1. CaTeF₆ in Fm3̄m: r2SCAN (remark: has imaginary modes) phonon ω_min (imaginary modes negative) -102 cm-1, upper limit of the phonon spectrum 579 cm-1
2. Hf₄NbC₅ in R3̄m: r2SCAN real part of the dielectric function at 633 nm 5.8, ε2 at 633 nm 14
3. β-Si₃N₄, Mg–vacancy complex (Mg(Si)–v(N)): PBE0 binding energy Eb (Mg(Si) (q = 0) + v(N) (q = +1) ⇌ (Mg(Si)–v(N)) (q = +1), energy cost of separating the pair) 3.80 eV, binding energy Eb (Mg(Si) (q = -2) + v(N) (q = +1) ⇌ (Mg(Si)–v(N)) (q = -1), energy cost of separating the pair) 3.12 eV, binding energy Eb (Mg(Si) (q = -2) + v(N) (q = 0) ⇌ (Mg(Si)–v(N)) (q = -2), energy cost of separating the pair) 1.61 eV, binding energy Eb (Mg(Si) (q = -2) + v(N) (q = -1) ⇌ (Mg(Si)–v(N)) (q = -3), energy cost of separating the pair) -0.28 eV
4. Ca3Pd2Sb2 in Pbcm: r2SCAN electronic DOS at the Fermi energy 0.19 per eV per atom
5. zinc-blende AlAs in F-43m, holes: HSE06+SOC peak τ-scaled power factor σS²/τ at room temperature 9.9 ×10¹⁰ W/(m K² s), peak τ-scaled power factor σS²/τ at 600 K 37 ×10¹⁰ W/(m K² s), peak τ-scaled power factor σS²/τ at 900 K 74 ×10¹⁰ W/(m K² s)
6. CoCu₂Al₄ in C2/m, Au atom occupying a Cu lattice site (Au(Cu)), 1 of 10 replaced: HSE06 substitution energy E_sub -0.37 eV
7. SrSeF₆ in C2/m: r2SCAN lowest zone-centre optic mode frequency (negative when imaginary) -26.73 cm-1, mean high-frequency relative permittivity 2.208, mean long-wavelength refractive index 1.486
8. Sr₂Sb₂O₂Se₃ in C2/m: HSE06 theoretical E_gap 1.16 eV; vs measured: Sr2Sb2O2Se3 (P21/c): band gap 1.72 eV (powder, diffuse reflectance)
9. PuVO₃ in P1̄: HSE06 theoretical E_gap 2.50 eV
10. Sr₅LaIn₆ in Cmmm: r2SCAN EFG tensor eigenvalue Vzz for La -1.62 ×10²¹ V/m², EFG asymmetry parameter η at the La site 0.69, magnitude of e²qQ/h at the La site 8.06 MHz, highest ν_NQR(La) 1.64 MHz
11. Zr₂Ti₂GaC₃ in P6₃/mmc: r2SCAN C_abs/V of a small sphere in water (400–700 nm) 15 μm²/μm³, C_abs/V of a small sphere in water (700–1350 nm) 5.4 μm²/μm³
12. Ba(O₂)F₃ in P1̄: r²SCAN+rVV10 and HSE06 maximum polar-mode LO frequency ωLO 1672 cm-1
13. film of trigonal BaSb₂O₆(101̄2) on orthorhombic Ta₃I₇(001): r²SCAN+rVV10 work of separation 0.24 J m⁻², shortest interatomic distance across the interface 2.91 Å, interface dipole potential step ΔV 0.32 eV
14. Mn3Pd3Au2 in Pmmm: r2SCAN net magnetization 0.47 T, spin polarization at EF 19 %
15. CaGe₂ in P3̄m1: r2SCAN mean atomic volume 23.0 Å^3/atom
16. Zn5TeSe4 in I-4m2, neutral Se vacancy, site 4f at 0 0.5 0.65, Se-rich: r2SCAN formation energy without structural relaxation 4.56 eV, ΔM_net 0.0 μB
17. Cr2Te2BrI in Pmm2, spins ferromagnetic: HSE06 total magnetic moment per atom 1.02 μB/atom
18. Y₅Ni₂Pt in I4/mcm: r2SCAN minimum Ni–Ni interatomic distance 2.35 Å, Y–Ni nearest-neighbor distance 2.83 Å, Y–Pt nearest-neighbor distance 3.04 Å
19. alpha-GaN, Be–vacancy complex (Be(Ga)–v(N)): r2SCAN binding energy Eb (Be(Ga) (q = -1) + v(N) (q = +3) ⇌ (Be(Ga)–v(N)) (q = +2), energy cost of separating the pair) 2.31 eV, binding energy Eb (Be(Ga) (q = -1) + v(N) (q = +1) ⇌ (Be(Ga)–v(N)) (q = 0), energy cost of separating the pair) 1.21 eV
20. NiHfSnS3 in Cmcm: r²SCAN+rVV10 Ni–S nearest-neighbor distance 2.25 Å, Hf–S nearest-neighbor distance 2.51 Å, Ni–Sn nearest-neighbor distance 2.68 Å
21. Ni2CoMn3(PO4)6 in P1: r²SCAN+U P–O nearest-neighbor distance 1.49 Å, Mn–O nearest-neighbor distance 1.83 Å, Co–O nearest-neighbor distance 1.88 Å, Ni–O nearest-neighbor distance 2.04 Å
22. PbSbO₂Br in Cmcm: r2SCAN average Bader charge of Pb 1.38 e, average Bader charge of Sb 1.90 e, average Bader charge of O -1.29 e, average Bader charge of Br -0.70 e
23. Cu2Al2TeS3 in C2, (11-1) surface, ending in Cu over 2 S, from the bulk band edges: HSE06 surface electron affinity χ 3.89 eV
24. LuIrSn in P6̄2m: r2SCAN CIE 1976 lightness 70, a* -1, CIE 1976 b* coordinate -9, chroma (C*ab) 9
25. As₂SO₂ in C2, +4.5% (001) biaxial strain: LMBJ theoretical E_gap 3.64 eV
26. F-43m GaSb(111)A on P-62m CaAgAs(10-10): r²SCAN+rVV10 work of separation 1.30 J m⁻², shortest interatomic distance across the interface 2.48 Å
27. In₅P₄Sb in Cm, neutral missing In atom (v(In)) (site 5 of 5), 30-atom simulation cell: HSE06 theoretical largest spacing between adjacent energy levels near the Fermi level 0.734 eV, theoretical energy separation between the highest filled and lowest empty states 0.000 eV
28. cubic Sc2O3 in Ia-3, N on O's site next to interstitial H: r2SCAN (remark: N_O–H_i(+5) may not be converged) (3+/5+) thermodynamic transition level above the valence band edge 0.29 eV
29. MnCr₂F₈ in I4̄2m, at T = 600 K: r²SCAN+U upper cut-off frequency enclosing 50% of the integrated spectral thermal conductivity κ(ω) for 100 nm grains 93 cm-1, upper cut-off frequency enclosing 90% of the integrated spectral thermal conductivity κ(ω) for 100 nm grains 257 cm-1
30. PdPt₂Be₃ in P3̄m1: r2SCAN mean atomic volume 11.3 Å^3/atom
31. TiGe2O6 in C2/c, Cl on O's site, site 8f at 0.13 0.48 0.94: r²SCAN with HSE06 band edges (remark: further charges may be stable) zero-phonon line energy E_ZPL for capture of a hole by the defect with charge 0 3.91 eV, reorganisation energy λ for hole capture by a centre of charge 0 1.00 eV, average phonon energy for hole capture in charge state 0 68 meV, classical barrier ΔEb for non-radiative hole capture in the 0 charge state 2.12 eV, photoluminescence peak energy for radiative recombination of a valence-band hole with the defect in charge state 0 2.91 eV, PL FWHM (300 K, hole capture, initial charge 0) 0.66 eV
32. Ru2SiB2 in I4/mmm: r2SCAN mean atomic volume 10.3 Å^3/atom